Calculated properties

Within r²SCAN, AlB2-type GdB$_2$(10-11) surface (B termination above Gd) is found to have a mean tensile surface stress (τ$_{11}$ + τ$_{22}$)/2 of 2.4 N/m.
CrNb2CN2 in Immm was studied in r2SCAN+rVV10, where its net magnetization equals 0.0 μ_B/atom.
Within r²SCAN, tetragonal Be$_2$Cm$_2$GeO$_7$ in P-42$_1$m, tetragonal is found to have a total magnetic moment of 0.00 μB per formula unit.
monoclinic Sc$_2$MnGe$_2$ in C2/m, monoclinic was studied in r²SCAN, where its germanium 4p occupation number per atom equals 3.3 and its occupied Ge 4p band center relative to the Fermi level equals -3.22 eV.
Within r²SCAN, orthorhombic LaAgAl$_2$ in Cmcm, orthorhombic is found to have a principal EFG component V$_{zz}$ at the La site of 4.25 ×10²¹ V/m², a La quadrupolar asymmetry parameter η$_Q$ of 0.25, a La NQCC (absolute value) of 21.2 MHz, a highest zero-field quadrupole resonance frequency of the La nuclei of 4.51 MHz, a principal EFG component V$_{zz}$ at the Ag site of -1.37 ×10²¹ V/m² and an Ag quadrupolar asymmetry parameter η$_Q$ of 0.51.
monoclinic Ge$_3$Sn$_4$ in C2/m, monoclinic was studied in MACE-MPA-0 (machine-learned potential), where its volume equals 26 A^3/atom.
Within r2SCAN+rVV10, monoclinic Pb$_2$OI$_2$ in C2/m, monoclinic is found to have a principal EFG component V$_{zz}$ at the O site of -5.73 ×10²¹ V/m², an O quadrupolar asymmetry parameter η$_Q$ of 0.41, an O NQCC (absolute value) of 3.55 MHz and a highest zero-field quadrupole resonance frequency of the O nuclei of 1.03 MHz.
Within r2SCAN with HSE06 band edges, an oxygen vacancy (Vac$_{\mathrm{O}}$) in orthorhombic Ca$_2$VO$_4$Cl in Pbcm, orthorhombic (8e site (0.46, 0.23, 0.62)) (remark: further charges may be stable) is found to have a (2+/+) double donor level above the valence band of 2.59 eV, a (2+/+) double donor level below the conduction band of 2.34 eV, a (+/0) donor level above the valence band of 3.33 eV and a (+/0) donor level below the conduction band of 1.60 eV.
strontiofluorite (SrF$_2$) was studied in r²SCAN, where its heat of formation equals -4.2 eV atom⁻¹. In the lab, it shows a formation enthalpy of -1217 kJ/mol (298 K, experimental value from the JANAF tables).
hexagonal GdTa$_7$O$_{19}$ in P-6c2, hexagonal was studied in r²SCAN, where its E_above_hull equals 0.0 meV/atom, its E$_{coh}$ equals 7.41 eV atom⁻¹, its theoretical density equals 8.60 g cm⁻³ and its formation energy with SOC equals -3.191 eV atom⁻¹.
Within r2SCAN with HSE06 band edges, aluminum on the magnesium site (Al$_{\mathrm{Mg}}$) in columbite-type MgV$_2$O$_6$ (remark: further charges may be stable) is found to have an emission linewidth at room temperature for hole capture by the 0 charge state of 0.56 eV.
Within r2SCAN+rVV10, monoclinic Ba$_2$Cu$_2$Se$_2$S in C2/m, monoclinic is found to have a band gap pressure coefficient of 7.0 meV/GPa, a computed band gap volume deformation potential of -0.38 eV, a computed volume deformation potential of the minimum direct band gap of -0.38 eV and an incompressibility K of 54.8 GPa.
Within r²SCAN, orthorhombic Mn$_2$CoIn in Imm2, orthorhombic is found to have a net magnetization of 0.0 μ_B/atom. Measurements on Mn2CoIn (F-43m) find a saturation moment per atom of 0.475 μB (polycrystal, 5 K, SQUID).
rhombohedral BeZnSeTe in R3m, rhombohedral was studied in TASK, where its computed minimum vertical band gap equals 2.747 eV.
tetragonal Mo$_2$Ir in I4/mmm, tetragonal was studied in GGA-PBEsol, where its ρ(300 K) equals 11 uOhm cm.
monoclinic ZrSeS in P2$_1$/m, monoclinic (T = 300 K) was studied in r2SCAN+rVV10, where its third-order force as a percentage of the second-order force for classical thermal displacements equals 18, its four-phonon share of heat-carrying phonon scattering in per cent equals 9 and its off-diagonal contribution to lattice thermal conductivity in percent equals 2.